Compound & System & experiment & Theory & Gap of the paramagnet by DMFT [eV] & Mass enhancement by DMFT & Electronic heat capacity coefficient γ by DMFT, per formula unit [mJ/(mol K²)] & Paramagnet's largest lasting local moment along one axis by DMFT [μB] & Largest instantaneous local moment along one axis by DMFT [μB] \\
\hline
hexagonal SrCoO3 & double counting: following, kelvin: 600 & SrCoO3 (Pm-3m): Sommerfeld coefficient = 45.7 mJ/(mol K²) (from the heat capacity, on a polycrystal) & PBEsol+DMFT at 600 K, paramagnetic & 0.0 & 2.7 & 53.2 & 0.9 & 1.57 \\